| compound | space group | system | functional | V/N [Å³ per atom] | expt. |
|---|---|---|---|---|---|
| AgPt$_5$ | Cmmm, orthorhombic | - | DFT (r2SCAN) | 15.5 | - |
| Cu$_3$PdTi$_8$ | P4/mmm, tetragonal | - | DFT (r2SCAN) | 15.4 | - |
| Au$_4$Tl$_2$KRbTe$_4$ | C2/m, monoclinic | - | DFT (PBEsol) | 30.2 | - |
| In3AlP2Sb2 | Cm | - | DFT (PBEsol) | 28.0 | - |
| Cs2Te2 | Pbam | - | r2SCAN+rVV10 | 43.8 | - |
| Sn$_2$MoHfS$_8$ | C2/m, monoclinic | +0.8% biaxial strain parallel to (001) | DFT (r2SCAN) | 23.3 | - |
| Zn$_2$Hg$_2$CdS$_5$ | R3m, rhombohedral | - | DFT (PBEsol) | 22.6 | - |
| Sn$_2$Pb$_3$MgSe$_6$ | P3m1, trigonal | - | DFT (PBEsol) | 26.4 | - |
| Co$_6$USc$_3$Ge$_2$ | P3m1, trigonal | - | r2SCAN+SOC | 13.9 | - |
| NbTa$_{14}$Hf | Cmmm, orthorhombic | - | DFT (r2SCAN) | 18.2 | - |
| NaLi4NBr2 | R-3m | - | DFT (PBEsol) | 16.3 | - |
| PtB | I4/mmm, tetragonal | - | DFT (PBEsol) | 13.5 | PtB (P63/mmc): volume = 9.91 Å³/atom (diffraction) |
| Sc2NiAg | P4/mmm | - | DFT (r2SCAN) | 17.8 | - |
| Sn$_2$GaMg$_2$ | Cmc2$_1$, orthorhombic | - | DFT (r2SCAN) | 22.9 | - |
| ZrFe$_4$Hf | F$\bar{4}$3m, cubic | - | DFT (PBEsol) | 13.6 | - |
| Cd$_7$SiAs$_6$ | P2$_1$3, cubic | - | r2SCAN+rVV10 | 24.3 | - |
| AgRbCsBr$_4$ | Cmcm, orthorhombic | - | r2SCAN+rVV10 | 35.1 | - |
| BiSnRb | I$\bar{4}$2d, tetragonal | - | DFT (r2SCAN) | 39.6 | - |
| Bi$_2$SbSe$_5$ | C2/m, monoclinic | - | r2SCAN+rVV10 | 29.0 | - |
| YAgAl3 | I4mm | - | DFT (r2SCAN) | 19.6 | - |
| Al$_4$Ga$_2$P$_3$Sb$_3$ | P3m1, trigonal | - | PET-MAD-S 1.6 (machine-learned potential) | 24.8 | - |
| Sn$_2$Al$_3$NiY$_3$ | P$\bar{6}$2m, hexagonal | - | DFT (r2SCAN) | 21.5 | - |
| SbSe$_2$ | C2/m, monoclinic | - | r2SCAN+D3(BJ) | 27.4 | - |
| Pt$_2$La$_2$O$_7$ | Fd$\bar{3}$m, cubic | - | DFT (r2SCAN) | 13.3 | - |
| Al2SeSBr2 | Pm | - | HSE06+D3 | 26.9 | - |
| RhRbCs$_2$Cl$_6$ | Fm$\bar{3}$m, cubic | - | r2SCAN+rVV10 | 30.8 | - |
| IrI3 | C2/m | - | rVV10 | 33.5 | - |
| Y2Ni5Pt5 | Pmmm | - | DFT (r2SCAN) | 15.8 | - |
| Fr$_2$GeO$_3$ | C2/m, monoclinic | - | DFT (r2SCAN) | 23.7 | - |
| BiLaO$_2$Se | I4mm, tetragonal | - | DFT (r2SCAN) | 19.6 | - |
| LiBaYBr6 | P-31c | - | r2SCAN+rVV10 | 33.5 | - |
| Ta2O5 | C2/m | at 9 GPa | MS2 | 12.9 | Ta2O5 (Pmmm) at ambient pressure: volume = 12.73 Å³/atom (diffraction) |